Mg6OsS6O2 (No. 139); r²SCAN (remark: doubtful: differences from other cells or methods may come from unequal k-meshes, smearings or other settings); highest spin magnetic moment among all atomic sites: 1.135 μB
Ba3Cu2O5, thin film exposing the (010) face, ≈8-Å-thick layer with the outermost Ba substituted by Ca, indices in the ordered crystal's lattice basis; HSEsol; highest spin magnetic moment among all atomic sites: 0.399 μB
chalcopyrite zinc silicon diphosphide, Zn-site Pt (Pt_Zn), 25% Pt doping; r²SCAN; highest spin magnetic moment among all atomic sites: 0.000 μB
Cs2RbCuF6 (No. 225); GGA-PBEsol; highest spin magnetic moment among all atomic sites: 1.086 μB
U2Ni12P7 (No. 174), U-site La (La_U) (18-fold site), on 1 of 4 sublattice sites; GGA-PBEsol; highest spin magnetic moment among all atomic sites: 1.606 μB
tetragonal monostrontium ruthenate (No. 140), at 4.5 GPa; HSE; highest spin magnetic moment among all atomic sites: 1.436 μB; vs expt.: SrRuO3 (Pnma) at ambient pressure: ordered moment 1.4 μB (for Ru, neutron powder diffraction)
KNaMnCl6 (No. 149); SCAN+rVV10; highest spin magnetic moment among all atomic sites: 2.938 μB
Tl2NiCl5 (No. 107); HSE; highest spin magnetic moment among all atomic sites: 0.965 μB
manganese(IV) oxide (MnO2) (No. 58); r²SCAN; highest spin magnetic moment among all atomic sites: 2.707 μB; vs expt.: MnO2 (P42/mnm): ordered moment 2.34 μB (for Mn)
Rb3MnO4 (No. 121), at 2 GPa; PBEsol+SOC; highest spin magnetic moment among all atomic sites: 1.570 μB; largest orbital moment magnitude on any atom: 0.033 μB
VSnTeS2Se (No. 8), in the NbSnTeS2Se lattice; HSE03; highest spin magnetic moment among all atomic sites: 1.570 μB
HgMn2GeO6 (No. 146); GGA-PBEsol; highest spin magnetic moment among all atomic sites: 4.236 μB
MnGa2S3O (No. 1); r²SCAN (remark: doubtful: two programs disagree under PBEsol); highest spin magnetic moment among all atomic sites: 4.138 μB
Mg2TiPN4 (No. 42); vdW-DF-C09; highest spin magnetic moment among all atomic sites: 0.517 μB
CsTiSe2 (C2/c); r²SCAN; highest spin magnetic moment among all atomic sites: 0.878 μB
Ca2CuF8 (No. 12); PBEsol+U; highest spin magnetic moment among all atomic sites: 0.658 μB
K4IrO4 (No. 12); vdW-DF; highest spin magnetic moment among all atomic sites: 1.562 μB
Cs4IrO4 (No. 12); optB86b-vdW; highest spin magnetic moment among all atomic sites: 1.588 μB
KScMnCl6 (P312); revPBE0; highest spin magnetic moment among all atomic sites: 4.657 μB
Rb2LiHoF6 (No. 225); GGA-PBEsol; highest spin magnetic moment among all atomic sites: 3.855 μB
CuBa2Fe2N3 (C2/c); r²SCAN; highest spin magnetic moment among all atomic sites: 2.829 μB
Hf2TaTiO8 (No. 21); r²SCAN; highest spin magnetic moment among all atomic sites: 0.824 μB
MnCu2TeO6 (No. 146); GGA-PBEsol (remark: doubtful); highest spin magnetic moment among all atomic sites: 2.379 μB
Sc2MnTiO6 (R3); optB88-vdW+U; highest spin magnetic moment among all atomic sites: 4.554 μB
BaTaCoO6 (No. 149), parallel spin alignment; GGA-PBEsol; highest spin magnetic moment among all atomic sites: 1.232 μB
NaGdSe2 (No. 166), under biaxial strain of -1.6% in the (0001) plane; HSE; highest spin magnetic moment among all atomic sites: 7.033 μB; strain energy per atom: 4.218 meV atom⁻¹; average of the two in-plane principal stresses (tension taken as positive): -1.643 GPa
MnPbSeTe (No. 31); r2SCAN+rVV10 (remark: not the ground state); highest spin magnetic moment among all atomic sites: 4.481 μB
K5CoSeO2 (No. 123); r²SCAN; highest spin magnetic moment among all atomic sites: 1.754 μB
SrVSi2O7 (No. 11); GGA-PBEsol (remark: doubtful: it relaxed to a cell whose proportions differ from the given one's by over 8%); highest spin magnetic moment among all atomic sites: 0.736 μB
TiWAl10 (No. 149), under biaxial strain of +1.5% in the (0001) plane; HSE (remark: doubtful); highest spin magnetic moment among all atomic sites: 0.853 μB
Tl4MnSnF12 (R-3m); LDA; highest spin magnetic moment among all atomic sites: 2.830 μB
YMoO3 (No. 62), (001) slab, slab thickness = 10.4 Å; HISS (remark: not the ground state); highest spin magnetic moment among all atomic sites: 1.964 μB